DFT results

## PbO in P4/nmm, tetragonal
PBE+D3 results
atomic volume: 20.3 Å^3/atom
measured: volume 19.83 Å³/atom (295 K, diffraction)